First-principles data

Crystal	Symmetry	Case	Method	Remark	Result	experiment
sodium (110)–Sr-terminated strontium zirconate (101) interface	-	-	r2SCAN+rVV10	this method failed a lab check: a work of adhesion's change between two substrates	work of separation (WoS) 0.60 J/m²; W<sub>adh</sub> (upper limit 2 × metal surface energy) 0.53 J/m²; equilibrium contact angle 0 deg	-
AlGeO<sub>3</sub>	P-31m, #162	wavelength: 213, thickness: 1200, diameter: 40, bias: 3, gap: HSE06, bands: semilocal, electron mobility: 60	AMSET (on r2SCAN's bands)	with an input set by hand	mobility μ<sub>p</sub> of holes in the photodiode material 66.4 cm²/Vs	-
MgPSr<sub>3</sub>	Pm-3m, #221	neutral missing strontium atom, 40 atoms per supercell	optB88-vdW	-	mean density of states in a window of roughly ±0.4 eV centred on E<sub>F</sub> 0.803 states/eV per atom	-
monoclinic hafnium trisulfide (001)/tetragonal magnesium fluoride (110) heterointerface	-	-	r2SCAN+rVV10 with HSE06 band edges	-	valence band offset of HfS<sub>3</sub> with respect to MgF<sub>2</sub> 4.71 eV; conduction band offset of HfS<sub>3</sub> with respect to MgF<sub>2</sub> -2.98 eV	-
cubic perovskite AlLaO<sub>3</sub>	-	-	HSE	-	bulk modulus calculated with the HSE06 hybrid functional 213 GPa; G<sub>HSE06</sub> 145 GPa; elastic modulus E at the HSE06 level 354 GPa	AlLaO3 (rhombohedral perovskite, R-3c): bulk modulus 177 GPa (XRD)
Bi<sub>5</sub>NbO<sub>15</sub>TiW	C2, #5	-	r²SCAN	-	energy separation ΔE to the next valence band 0.15 eV	-
CaTi2O5	Pbam	N on O's site, site 4h at 0.16 0.07 0.5	r2SCAN with HSE06 band edges	further charges may be stable	zero-phonon line energy E<sub>ZPL</sub> for capture of an electron by the defect with charge 0 2.48 eV; lattice relaxation energy for electron capture by the 0 charge state 1.06 eV; mean phonon energy E<sub>ph</sub> for capture of an electron by the 0 charge state 66 meV; lower-bound Huang-Rhys factor for capture of an electron by the defect with charge 0 16.1; classical electron capture barrier for charge state 0 0.48 eV; emission peak energy for radiative electron capture in charge state 0 1.43 eV	-
Rb2U3NpO12	C2/m	237Np Mössbauer spectrum	r²SCAN	-	δ(Np) relative to NpAl<sub>2</sub> -34 mm/s	-
AlB2-type B<sub>2</sub>Sc	P6/mmm, #191	-	r²SCAN	-	heat of formation -0.90 eV per atom	formation enthalpy -307 kJ/mol, or -1.061 eV/atom (AlB2 type, solution calorimetry)
Ca<sub>12</sub>Rh<sub>5</sub>	I4/m, #87	-	r²SCAN	-	Rh 4d electron count per atom (filled states) 9.1; occupied Rh 4d band center relative to the Fermi level -1.62 eV	-
Er(ClO<sub>4</sub>)<sub>3</sub>·H<sub>2</sub>O	P-1, #2	-	r²SCAN	-	second-order elastic constant C<sub>24</sub> -6.6 GPa; second-order elastic constant C<sub>25</sub> 0.8 GPa; second-order elastic constant C<sub>26</sub> -7.7 GPa; second-order elastic constant C<sub>34</sub> -15.1 GPa; second-order elastic constant C<sub>35</sub> 3.3 GPa; second-order elastic constant C<sub>36</sub> -7.6 GPa	-
AlGa<sub>7</sub>Sb<sub>8</sub>	R3m, #160	-	r²SCAN	-	density 5.345 g/cm3; mean NN distance 2.656 Å; cell length a 4.343 Å; c 84.96 Å; avg. NN distance at the Sb site (4 neighbors) 2.658 Å	-